Calculated properties

## β-ditantalum hydride
r2SCAN meta-GGA results
plasma frequency: 5.95 eV
rms Fermi velocity: 6.04 ×10⁵ m/s
resistivity times mean free path: 9.11 ×10⁻¹⁶ Ω m²
lowest plasma frequency: 5.77 eV
highest plasma frequency: 6.25 eV
resistivity times mean free path along best axis: 7.93 ×10⁻¹⁶ Ω m²

## CuTe$_2$ (copper ditelluride) (Pnnm)
DFT (PBEsol) results
calculated band gap: 0.0 eV
expt.: CuTe2 (Pa-3): band gap 0 eV (a metal, no gap)